{"compound": "ordered Cd0.5Zn0.5Te0.75Se0.25", "space_group": "C2, no. 5", "method": "r2SCAN+rVV10", "volume [Å³/atom]": 29.6}
{"compound": "Ba4RhP", "space_group": "C2/m", "system": "-1.6% biaxial strain in the (001) plane", "method": "MACE-MPA-0 (machine-learned potential)", "volume [Å³/atom]": 46.8}
{"compound": "ZrNi5Si", "space_group": "P4/mmm, no. 123", "method": "r²SCAN", "volume [Å³/atom]": 12.6}
{"compound": "S", "space_group": "C2, no. 5", "experimental value": "S (Fddd): volume = 25.32 Å³/atom (diffraction)", "method": "r2SCAN+rVV10", "volume [Å³/atom]": 25.2}
{"compound": "La2Hf2O7", "space_group": "C2/m, no. 12", "method": "PBEsol", "volume [Å³/atom]": 17.8}
{"compound": "La3Pt2Au4", "space_group": "P-62m, no. 189", "method": "r²SCAN", "volume [Å³/atom]": 23.1}
{"compound": "CdIr3", "space_group": "Imm2", "method": "mBEEF", "volume [Å³/atom]": 14.7}
{"compound": "Zr12Al3Sb", "space_group": "Pmmm, no. 47", "method": "r²SCAN", "volume [Å³/atom]": 21.5}
{"compound": "Cu2Zn0.75Fe0.25SnS4", "space_group": "I-42m, no. 121", "system": "random mixed crystal", "method": "r²SCAN", "volume [Å³/atom]": 19.8}
{"compound": "Sr2MgRhO6", "space_group": "I4/m, no. 87", "method": "r²SCAN", "volume [Å³/atom]": 12.1}
{"compound": "Nb4BBi2", "space_group": "I4/m, no. 87", "method": "r²SCAN", "volume [Å³/atom]": 19.1}
{"compound": "ordered MoSe0.5S0.25Te1.25", "space_group": "Cm, no. 8", "method": "LDA", "volume [Å³/atom]": 22.1}
{"compound": "MnCo2Ga3", "space_group": "P4/mmm, no. 123", "system": "-3.6% biaxial strain in the (110) plane", "method": "PBEsol", "volume [Å³/atom]": 11.4}
{"compound": "La2CuZrO6", "space_group": "P21/m, no. 11", "method": "r²SCAN", "volume [Å³/atom]": 13.3}
{"compound": "Pu3Pb", "space_group": "Pm-3m", "experimental value": "volume = 26.57 Å³/atom (diffraction)", "method": "r²SCAN", "volume [Å³/atom]": 27.9}
{"compound": "Cu5Co19O32", "space_group": "Cm, no. 8", "method": "r2SCAN+U", "volume [Å³/atom]": 9.3}
{"compound": "C12H9ClN2O4", "space_group": "P-1, no. 2", "method": "r2SCAN+rVV10", "volume [Å³/atom]": 9.9}
{"compound": "BaPtAs2O8", "space_group": "C2/m", "method": "SevenNet-l3i5+D3(BJ) (machine-learned potential)", "volume [Å³/atom]": 14.7}
{"compound": "PdGe", "space_group": "P213, no. 198", "experimental value": "PdGe (Pnma): volume = 15.75 Å³/atom (diffraction)", "method": "r2SCAN+SOC", "volume [Å³/atom]": 15.7}
{"compound": "LiLa2NbO6", "space_group": "R3", "method": "PBEsol", "volume [Å³/atom]": 12.4}
{"compound": "Y2RuPdGa4", "space_group": "Amm2, no. 38", "method": "r²SCAN", "volume [Å³/atom]": 18.3}
{"compound": "LiYPt2", "space_group": "Fm-3m, no. 225", "method": "r²SCAN", "volume [Å³/atom]": 17.9}
{"compound": "VTiB2", "space_group": "Amm2, no. 38", "system": "at 10 GPa", "method": "HSE06", "volume [Å³/atom]": 9.2}
{"compound": "La3Y3Bi3Te2Se", "space_group": "Cm", "system": "at 2 GPa", "method": "HISS", "volume [Å³/atom]": 30.7}